{"compound": "Al₂CuTa", "space_group": "P4/mmm, no. 123", "method": "r2SCAN meta-GGA", "mean atomic volume [A^3/atom]": 15}
{"compound": "ZnO(112̄0) covered by SrMnO₃(100)", "method": "r²SCAN+rVV10 with HSE06 band edges", "valence band offset of SrMnO₃ with respect to ZnO [eV]": -0.189, "conduction band offset of SrMnO₃ with respect to ZnO [eV]": -0.760}
{"compound": "Lu2Si2Se7", "space_group": "C2/m", "method": "WC", "mean atomic volume [A^3/atom]": 27}
{"compound": "hexagonal TlNiF3", "space_group": "P63/mmc", "method": "r²SCAN+U and HSE06", "static k value": 15}
{"compound": "Cl₅MnNa₂", "space_group": "Cmcm, no. 63", "method": "r²SCAN+U+rVV10", "hole mass along the a-axis [m_e]": 0.66, "effective hole mass along the crystallographic c axis [m_e]": 18}
{"compound": "Pd₃Se₄", "space_group": "C2/m, no. 12", "method": "r²SCAN+D3(BJ)", "density of states N(E) averaged over approximately EF ± 0.4 eV [states/eV per atom]": 0.394}
{"compound": "CaCuF₈Hg₂", "space_group": "P1̄, no. 2", "method": "r2SCAN meta-GGA", "enthalpy of formation [eV per atom]": -2.3}
{"compound": "CSiZr₂", "space_group": "P6₃/mmc, no. 194", "method": "HSE06 hybrid DFT", "density of states N(E) averaged over approximately EF ± 0.2 eV [states/eV per atom]": 0.274}
{"compound": "Au", "method": "r2SCAN meta-GGA", "largest phonon frequency in the Brillouin zone [cm⁻¹]": 142, "phonon band centre [cm⁻¹]": 82, "Debye temperature θD from the average phonon frequency [K]": 157, "widest gap in the phonon density of states [cm⁻¹]": 0, "zero-point vibrational energy (ZPVE) [meV/atom]": 15.2, "cv at 298 K [kJ/(kg K)]": 0.125, "expt.": "Debye temperature = 170 K (fcc, 298 K)"}
{"compound": "C8H24Cl2CuN4O8", "space_group": "P-1", "method": "r²SCAN+rVV10", "enthalpy of formation [eV per atom]": -0.2}
{"compound": "Dy₂O₃", "space_group": "Ia3̄, no. 206", "system": "point defect B(O)", "method": "r²SCAN with HSE06 band edges", "remark": "further charges may be stable", "unpaired electron count at charge +3": 0.00, "unpaired electron count at charge +2": 1, "unpaired electron count at charge 0": 1, "unpaired electron count at charge -1": 0.00, "unpaired electron count at charge -2": 1, "unpaired electron count at charge -3": 0.00}
{"compound": "Mo₂Ru₅W₃", "space_group": "P4/mmm, no. 123", "method": "MACE-MPA-0 (machine-learned potential)", "stiffness matrix element C44 [GPa]": 102.7, "Poisson's ratio (Hill)": 0.324, "longitudinal acoustic velocity (polycrystalline average) [km/s]": 5.540, "polycrystalline transverse sound velocity [km/s]": 2.828, "θD from the mean sound velocity [K]": 382.4}
{"compound": "Au₄MgP₂", "space_group": "P4₂/mnm, no. 136", "method": "r2SCAN meta-GGA", "enthalpy of formation [eV per atom]": -0.1}
{"compound": "HgO₈PuTe₂", "space_group": "C2/m, no. 12", "method": "r²SCAN+rVV10", "enthalpy of formation [eV per atom]": -1.6}
{"compound": "Ag₅NiPt₄", "space_group": "Pmmm, no. 47", "system": "on the lattice of Co5Pt4Ni", "method": "HSEsol", "density of states N(E) averaged over approximately EF ± 0.2 eV [states/eV per atom]": 0.368}
{"compound": "K2LiU2S6", "space_group": "C2/m", "method": "r²SCAN+rVV10", "μ_U [μ_B]": 1.56}
{"compound": "BCa₂InPd₆", "space_group": "C2/m, no. 12", "method": "r2SCAN meta-GGA", "main component Vzz of the EFG tensor at Ca [×10²¹ V/m²]": 2.01, "Ca quadrupolar asymmetry parameter ηQ": 0.04, "magnitude of the Ca quadrupole coupling constant [MHz]": 1.98, "highest Ca NQR frequency [MHz]": 0.425, "main component Vzz of the EFG tensor at In [×10²¹ V/m²]": -24.8, "In quadrupolar asymmetry parameter ηQ": 0.02}
{"compound": "Y3AsO7", "space_group": "Cmcm", "system": "electrons", "method": "r²SCAN + spin-orbit coupling", "900 K Seebeck coefficient when doped to 1e+18 carriers per cubic centimeter [μV K⁻¹]": -602, "900 K Seebeck coefficient when doped to 1e+19 carriers per cubic centimeter [μV K⁻¹]": -404, "900 K Seebeck coefficient when doped to 1e+20 carriers per cubic centimeter [μV K⁻¹]": -215, "900 K Seebeck coefficient when doped to 1e+21 carriers per cubic centimeter [μV K⁻¹]": -73}
{"compound": "Al₂Fe₃Ga", "space_group": "Pmmm, no. 47", "method": "r2SCAN meta-GGA", "remark": "metallic, and in good metals electrons carry most of the heat", "ratio of bulk modulus to shear modulus": 1.65, "longitudinal elastic wave velocity (vl) [km/s]": 6.23, "shear wave velocity [km/s]": 3.61, "average speed of sound [km/s]": 4.00, "Debye temperature TD [K]": 512, "lower limit of lattice thermal conductivity [W/(m·K)]": 1.4}
{"compound": "RbPd2S3", "space_group": "R-3m", "method": "r2SCAN meta-GGA", "ΔE(VB1–VB2) [eV]": 0.00}
{"compound": "Ti4Sb2N", "space_group": "I4/mmm", "method": "r2SCAN meta-GGA", "N 2p orbital occupancy per atom": 4.2, "occupied N 2p band center relative to the Fermi level [eV]": -5.56}
{"compound": "Hf₄N₄Sc", "space_group": "I4/m, no. 87", "method": "r2SCAN meta-GGA", "wavelength of the reflectance dip [nm]": 740, "dip reflectivity R_dip [%]": 58}
{"compound": "BeGeP₄SnZn", "space_group": "I4̄, no. 82", "method": "HSE06 hybrid DFT", "calculated smallest valence-to-conduction band separation at the same k-point [eV]": 1.93}
{"compound": "Mg2Ir2Ge", "space_group": "C2/c", "method": "r2SCAN meta-GGA", "calculated band gap with SOC [eV]": 0.00}
{"compound": "NiSbSe", "space_group": "Pmn21", "method": "r2SCAN meta-GGA", "mean atomic volume [A^3/atom]": 20, "expt.": "NiSbSe (P213): volume = 18.79 Å³/atom (diffraction)"}
{"compound": "AuPSr", "space_group": "P6̄m2, no. 187", "method": "AM05", "lowest q = 0 optical phonon frequency ν_opt (minus sign if imaginary) [cm⁻¹]": 98.15}
{"compound": "α′H-Ca2SiO4", "space_group": "Pnma", "method": "HSE06 hybrid DFT", "calculated smallest valence-to-conduction band separation at the same k-point [eV]": 6.19, "calculated band gap with SOC [eV]": 6.19}
{"compound": "Cu₂S₃Zr", "space_group": "P2₁/m, no. 11", "method": "r²SCAN+rVV10 shifted to the HSE06 gap", "index of refraction at 31° to the a-axis for a wavelength of 589 nm": 3.06, "refractive index along the b axis at 589 nm": 3.68, "refractive index at 589 nm at 38° to the c axis": 3.71}
{"compound": "N₂OV₆", "space_group": "P3̄1m, no. 162", "method": "DFT (PBEsol)", "electrical resistivity at 300 K [μΩ cm]": 20}
{"compound": "InNi₂U₂", "space_group": "P4/mbm, no. 127", "method": "r2SCAN meta-GGA", "remark": "metallic, and in good metals electrons carry most of the heat", "ratio of bulk modulus to shear modulus": 2.86, "longitudinal elastic wave velocity (vl) [km/s]": 3.56, "shear wave velocity [km/s]": 1.74, "average speed of sound [km/s]": 1.95, "Debye temperature TD [K]": 215, "lower limit of lattice thermal conductivity [W/(m·K)]": 0.54}
{"compound": "Al₅CuTe₈", "space_group": "P4̄2m, no. 111", "method": "r²SCAN+rVV10 shifted to the HSE06 gap", "refractive index perpendicular to the c axis at 589 nm": 3.06, "nc(589 nm)": 3.19}
{"compound": "Ba₁₂Ca₃Sr", "space_group": "P4/mmm, no. 123", "method": "r2SCAN meta-GGA", "mass density [g/cm³]": 3.11}